BiNbO₆Zr in P-31c / r2SCAN meta-GGA / principal component of the electric field gradient at the oxygen site 3.60 ×10²¹ V/m² / oxygen electric field gradient (EFG) asymmetry parameter 0.05 / O NQCC (absolute value) 2.23 MHz / highest nuclear quadrupole resonance frequency of oxygen 0.668 MHz
NaLaCu2P2 in P-3m1 / r2SCAN meta-GGA / principal component of the electric field gradient at the sodium site -0.35 ×10²¹ V/m² / sodium electric field gradient (EFG) asymmetry parameter 0.00 / Na NQCC (absolute value) 0.873 MHz / highest nuclear quadrupole resonance frequency of sodium 0.437 MHz / principal component of the electric field gradient at the lanthanum site -0.85 ×10²¹ V/m² / lanthanum electric field gradient (EFG) asymmetry parameter 0.00
AgAlLi₄ in Immm / r2SCAN meta-GGA / principal component of the electric field gradient at the lithium site 0.08 ×10²¹ V/m² / lithium electric field gradient (EFG) asymmetry parameter 0.33 / Li NQCC (absolute value) 0.076 MHz / highest nuclear quadrupole resonance frequency of lithium 0.039 MHz / principal component of the electric field gradient at the silver site -7.71 ×10²¹ V/m² / silver electric field gradient (EFG) asymmetry parameter 0.05
CuNTi₃ in Cmcm / r2SCAN meta-GGA / principal component of the electric field gradient at the copper site -4.18 ×10²¹ V/m² / copper electric field gradient (EFG) asymmetry parameter 0.96 / Cu NQCC (absolute value) 22.3 MHz / highest nuclear quadrupole resonance frequency of copper 12.7 MHz / principal component of the electric field gradient at the nitrogen site 0.26 ×10²¹ V/m² / nitrogen electric field gradient (EFG) asymmetry parameter 0.84
AsSn₂Te₃Y₆ in C2/m / r2SCAN+rVV10 / principal component of the electric field gradient at the tin site 1.07 ×10²¹ V/m² / tin electric field gradient (EFG) asymmetry parameter 0.08 / principal component of the electric field gradient at the arsenic site -2.02 ×10²¹ V/m² / arsenic electric field gradient (EFG) asymmetry parameter 0.32 / As NQCC (absolute value) 15.2 MHz / highest nuclear quadrupole resonance frequency of arsenic 7.71 MHz
V2ZnAl in P4/mmm / r2SCAN meta-GGA / principal component of the electric field gradient at the vanadium site 0.23 ×10²¹ V/m² / vanadium electric field gradient (EFG) asymmetry parameter 0.00 / V NQCC (absolute value) 0.284 MHz / highest nuclear quadrupole resonance frequency of vanadium 0.061 MHz / principal component of the electric field gradient at the zinc site -5.95 ×10²¹ V/m² / zinc electric field gradient (EFG) asymmetry parameter 0.00
Pd₃Sc₂Si in P6₃/mmc / r2SCAN meta-GGA / principal component of the electric field gradient at the scandium site -0.98 ×10²¹ V/m² / scandium electric field gradient (EFG) asymmetry parameter 0.00 / Sc NQCC (absolute value) 5.19 MHz / highest nuclear quadrupole resonance frequency of scandium 1.11 MHz / principal component of the electric field gradient at the palladium site -6.65 ×10²¹ V/m² / palladium electric field gradient (EFG) asymmetry parameter 0.21
HfTaMn2Ir2Al2 in P-4m2 / r2SCAN meta-GGA / principal component of the electric field gradient at the tantalum site -1.12 ×10²¹ V/m²
AlAs₂Fr₂Na in Ibam / r2SCAN+rVV10 / principal component of the electric field gradient at the aluminum site 0.131 ×10²¹ V/m² / aluminum electric field gradient (EFG) asymmetry parameter 0.30 / Al NQCC (absolute value) 0.465 MHz / highest nuclear quadrupole resonance frequency of aluminum 0.137 MHz / principal component of the electric field gradient at the arsenic site -6.68 ×10²¹ V/m² / arsenic electric field gradient (EFG) asymmetry parameter 0.26
HNNa₂O₃S in Pccn / r2SCAN meta-GGA / principal component of the electric field gradient at the nitrogen site 7.79 ×10²¹ V/m² / nitrogen electric field gradient (EFG) asymmetry parameter 0.98 / N NQCC (absolute value) 3.85 MHz / highest nuclear quadrupole resonance frequency of nitrogen 3.83 MHz / principal component of the electric field gradient at the hydrogen site 3.81 ×10²¹ V/m² / hydrogen electric field gradient (EFG) asymmetry parameter 0.11
Hf4Ir3Pd in Pm / r2SCAN meta-GGA / principal component of the electric field gradient at the palladium site -4.96 ×10²¹ V/m² / palladium electric field gradient (EFG) asymmetry parameter 0.60 / Pd NQCC (absolute value) 79.1 MHz / highest nuclear quadrupole resonance frequency of palladium 22.4 MHz
Ge₂O₈ThZr in I-4m2 / r2SCAN meta-GGA / principal component of the electric field gradient at the thorium site 25.3 ×10²¹ V/m² / thorium electric field gradient (EFG) asymmetry parameter 0.00 / Th NQCC (absolute value) 1904 MHz / highest nuclear quadrupole resonance frequency of thorium 571 MHz / principal component of the electric field gradient at the zirconium site -0.48 ×10²¹ V/m² / zirconium electric field gradient (EFG) asymmetry parameter 0.00
AuNScY₂ in P4/mmm / r2SCAN meta-GGA / principal component of the electric field gradient at the yttrium site -10.3 ×10²¹ V/m² / yttrium electric field gradient (EFG) asymmetry parameter 0.05 / principal component of the electric field gradient at the scandium site -11.9 ×10²¹ V/m² / scandium electric field gradient (EFG) asymmetry parameter 0.00 / Sc NQCC (absolute value) 63.4 MHz / highest nuclear quadrupole resonance frequency of scandium 13.6 MHz
Al₄Ga₂PtY in P4/mmm / r2SCAN meta-GGA / principal component of the electric field gradient at the aluminum site 2.20 ×10²¹ V/m² / aluminum electric field gradient (EFG) asymmetry parameter 0.66 / Al NQCC (absolute value) 7.81 MHz / highest nuclear quadrupole resonance frequency of aluminum 2.19 MHz
ordered AgTe₀.₅Se₁.₅ in Cc / r2SCAN+rVV10 / principal component of the electric field gradient at the tellurium site 8.58 ×10²¹ V/m² / tellurium electric field gradient (EFG) asymmetry parameter 0.94
wurtzite AlN in P6₃mc / r2SCAN meta-GGA / principal component of the electric field gradient at the aluminum site 0.48 ×10²¹ V/m² / aluminum electric field gradient (EFG) asymmetry parameter 0.00 / Al NQCC (absolute value) 1.71 MHz / highest nuclear quadrupole resonance frequency of aluminum 0.512 MHz / principal component of the electric field gradient at the nitrogen site 0.00 ×10²¹ V/m² [expt.: quadrupole coupling = 1.914 MHz (for Al, for ²⁷Al, by nuclear magnetic resonance, on a single crystal)]
Bi₂Cs₃Ga in Ibam / r2SCAN+rVV10 / principal component of the electric field gradient at the gallium site -0.58 ×10²¹ V/m² / gallium electric field gradient (EFG) asymmetry parameter 0.43 / Ga NQCC (absolute value) 2.38 MHz / highest nuclear quadrupole resonance frequency of gallium 1.23 MHz / principal component of the electric field gradient at the bismuth site -62.4 ×10²¹ V/m² / bismuth electric field gradient (EFG) asymmetry parameter 0.31
BaCaCu2P2 in P-3m1 / r2SCAN meta-GGA / principal component of the electric field gradient at the phosphorus site -1.99 ×10²¹ V/m² / phosphorus electric field gradient (EFG) asymmetry parameter 0.00
AgGe₂LaPd in I-4m2 / r2SCAN meta-GGA / principal component of the electric field gradient at the lanthanum site 2.03 ×10²¹ V/m² / lanthanum electric field gradient (EFG) asymmetry parameter 0.00 / La NQCC (absolute value) 10.1 MHz / highest nuclear quadrupole resonance frequency of lanthanum 2.17 MHz / principal component of the electric field gradient at the germanium site 5.50 ×10²¹ V/m² / germanium electric field gradient (EFG) asymmetry parameter 0.10
CrO₂Pt in R-3m / r2SCAN+U / principal component of the electric field gradient at the chromium site 1.44 ×10²¹ V/m² / chromium electric field gradient (EFG) asymmetry parameter 0.26 / Cr NQCC (absolute value) 5.23 MHz / highest nuclear quadrupole resonance frequency of chromium 2.64 MHz / principal component of the electric field gradient at the oxygen site 6.40 ×10²¹ V/m² / oxygen electric field gradient (EFG) asymmetry parameter 0.02
MgNi3F8 in R-3m / r2SCAN+U+rVV10 / principal component of the electric field gradient at the magnesium site 1.37 ×10²¹ V/m² / magnesium electric field gradient (EFG) asymmetry parameter 0.00 / Mg NQCC (absolute value) 6.58 MHz / highest nuclear quadrupole resonance frequency of magnesium 1.97 MHz / principal component of the electric field gradient at the nickel site 0.39 ×10²¹ V/m² / nickel electric field gradient (EFG) asymmetry parameter 0.35
B₂Hf₂Ru₅W in P4/mbm / r2SCAN meta-GGA / principal component of the electric field gradient at the boron site -0.07 ×10²¹ V/m² / boron electric field gradient (EFG) asymmetry parameter 0.34 / B NQCC (absolute value) 0.070 MHz / highest nuclear quadrupole resonance frequency of boron 0.036 MHz
Al₂Au₃Pd₂ in C2/m / r2SCAN meta-GGA / principal component of the electric field gradient at the palladium site 5.06 ×10²¹ V/m² / palladium electric field gradient (EFG) asymmetry parameter 0.34 / Pd NQCC (absolute value) 80.7 MHz / highest nuclear quadrupole resonance frequency of palladium 23.7 MHz / principal component of the electric field gradient at the aluminum site 1.05 ×10²¹ V/m² / aluminum electric field gradient (EFG) asymmetry parameter 0.72
Ag2GeSbSe4 in Pmn21 / r2SCAN+rVV10 / principal component of the electric field gradient at the germanium site 1.74 ×10²¹ V/m² / germanium electric field gradient (EFG) asymmetry parameter 0.08 / Ge NQCC (absolute value) 8.24 MHz / highest nuclear quadrupole resonance frequency of germanium 1.37 MHz / principal component of the electric field gradient at the antimony site -3.19 ×10²¹ V/m² / antimony electric field gradient (EFG) asymmetry parameter 0.95
LuO₃Sc in P6₃cm / r2SCAN meta-GGA / principal component of the electric field gradient at the scandium site -7.04 ×10²¹ V/m² / scandium electric field gradient (EFG) asymmetry parameter 0.00 / Sc NQCC (absolute value) 37.4 MHz / highest nuclear quadrupole resonance frequency of scandium 8.02 MHz
Sb2S3 in R-3m / r2SCAN+rVV10 / principal component of the electric field gradient at the antimony site -0.90 ×10²¹ V/m² / antimony electric field gradient (EFG) asymmetry parameter 0.00 / Sb NQCC (absolute value) 11.8 MHz / highest nuclear quadrupole resonance frequency of antimony 3.54 MHz
AlCaGa₂Pd₄ in R-3m / r2SCAN meta-GGA / principal component of the electric field gradient at the calcium site -1.33 ×10²¹ V/m² / calcium electric field gradient (EFG) asymmetry parameter 0.00 / Ca NQCC (absolute value) 1.31 MHz / highest nuclear quadrupole resonance frequency of calcium 0.281 MHz / principal component of the electric field gradient at the gallium site 6.92 ×10²¹ V/m² / gallium electric field gradient (EFG) asymmetry parameter 0.00
Ga₂In₅ in P-1 / r2SCAN meta-GGA / principal component of the electric field gradient at the gallium site 2.72 ×10²¹ V/m² / gallium electric field gradient (EFG) asymmetry parameter 0.83 / Ga NQCC (absolute value) 11.2 MHz / highest nuclear quadrupole resonance frequency of gallium 6.24 MHz
NbScZn₁₇ in R3m / r2SCAN meta-GGA / principal component of the electric field gradient at the scandium site 0.75 ×10²¹ V/m² / scandium electric field gradient (EFG) asymmetry parameter 0.00 / Sc NQCC (absolute value) 3.97 MHz / highest nuclear quadrupole resonance frequency of scandium 0.850 MHz / principal component of the electric field gradient at the niobium site 1.54 ×10²¹ V/m² / niobium electric field gradient (EFG) asymmetry parameter 0.00
WSe6AtCl6 in P-1 / r2SCAN+rVV10 / principal component of the electric field gradient at the tungsten site 27.5 ×10²¹ V/m² / tungsten electric field gradient (EFG) asymmetry parameter 0.19 / principal component of the electric field gradient at the astatine site 318 ×10²¹ V/m² / astatine electric field gradient (EFG) asymmetry parameter 0.01
As₃P₂SSc₆ in C2/m / r2SCAN meta-GGA / principal component of the electric field gradient at the phosphorus site -0.23 ×10²¹ V/m² / phosphorus electric field gradient (EFG) asymmetry parameter 0.53 / principal component of the electric field gradient at the sulfur site -0.70 ×10²¹ V/m² / sulfur electric field gradient (EFG) asymmetry parameter 0.81 / S NQCC (absolute value) 1.18 MHz / highest nuclear quadrupole resonance frequency of sulfur 0.652 MHz
Ti8IrAl2 in Immm / r2SCAN meta-GGA / principal component of the electric field gradient at the aluminum site -1.08 ×10²¹ V/m² / aluminum electric field gradient (EFG) asymmetry parameter 0.89 / Al NQCC (absolute value) 3.83 MHz / highest nuclear quadrupole resonance frequency of aluminum 1.03 MHz